Computed values

formula, space group, case, functional, result, observed
rocksalt potassium bromide (KBr), -, -, PBEsol, αV/3 (300 K) 38.62 10⁻⁶/K; mode-averaged Grüneisen parameter at room temperature 1.591; molar heat capacity at constant pressure and 300 K 51.74 J/(mol K); third-law entropy at 298.15 K 95.62 J/(mol K), "linear thermal expansion coefficient = 38.5 10⁻⁶/K (cubic, 300 K), Grüneisen parameter = 1.49 (high-temperature limit, thermal expansion data), heat capacity = 53.6 J/(mol K) (298 K), standard entropy = 95.9 J/(mol K) (cubic, 298 K)"
rocksalt calcium sulphide (CaS), -, 2 GPa, PET-OMAD-S (machine-learned potential), αV/3 (300 K) 13.47 10⁻⁶/K; mode-averaged Grüneisen parameter at room temperature 1.508; molar heat capacity at constant pressure and 300 K 46.58 J/(mol K); third-law entropy at 298.15 K 54.64 J/(mol K), "CaS (Fm-3m) at ambient pressure: linear thermal expansion coefficient = 14.7 10⁻⁶/K (273 to 1123 K), heat capacity = 47.4 J/(mol K) (single crystal, 298 K), standard entropy = 13.5 cal/(mol K) (crystalline solid, 298.15 K, low-temperature calorimetry)"
B2 AgSc, -, -, PET-OMAD-S (machine-learned potential), αV/3 (300 K) 15.25 10⁻⁶/K; mode-averaged Grüneisen parameter at room temperature 1.894; molar heat capacity at constant pressure and 300 K 49.28 J/(mol K); third-law entropy at 298.15 K 80.96 J/(mol K), -
fcc strontium (Sr), -, -, PBEsol, αV/3 (300 K) 22.70 10⁻⁶/K; mode-averaged Grüneisen parameter at room temperature 1.074; molar heat capacity at constant pressure and 300 K 25.22 J/(mol K); third-law entropy at 298.15 K 52.88 J/(mol K), "linear thermal expansion coefficient = 22.5 10⁻⁶/K (298 K, CRC Handbook value), Grüneisen parameter = 1.1 (fcc, 293 K), heat capacity = 26.8 J/(mol K) (298.15 K, evaluated compilation), standard entropy = 52.3 J/(mol K) (fcc, 298 K, uncertain)"
tetragonal thallium magnesium tin telluride (Tl2MgSnTe4), "I-42m, No. 121", element: Tl, "PBEsol, harmonic, at constant volume", harmonic lattice specific heat at 298 K computed with the PBEsol functional 195.2 J/(mol K), -
NbRuSb, F-43m, element: Sb, "PBEsol, harmonic", "top-to-bottom frequency ratio of the lowest-lying gap in the PBEsol phonon spectrum (1 when there is no gap) 1; zero-point vibrational energy calculated with PBEsol 33.9 meV per atom; S_vib (298 K, PBEsol) 91.8 J/(mol K); normalized first moment of the Sb partial phonon DOS (PBEsol) 160 1/cm; PBEsol ⟨F⟩ of Sb 207 N/m; one-dimensional root mean square displacement of antimony atoms at 0 K (PBEsol) 0.0317 Å", -
cubic zirconium titanium carbide (Zr3TiC4), "Pm-3m, No. 221", -, PET-OMAD-S (machine-learned potential), αV/3 (300 K) 8.245 10⁻⁶/K; mode-averaged Grüneisen parameter at room temperature 2.061; molar heat capacity at constant pressure and 300 K 153.44 J/(mol K); third-law entropy at 298.15 K 135.20 J/(mol K), -
BaHoFe2O5, P4/mmm, -, "PBEsol, harmonic", "top-to-bottom frequency ratio of the lowest-lying gap in the PBEsol phonon spectrum (1 when there is no gap) 1; zero-point vibrational energy calculated with PBEsol 49.8 meV per atom; S_vib (298 K, PBEsol) 227.7 J/(mol K)", -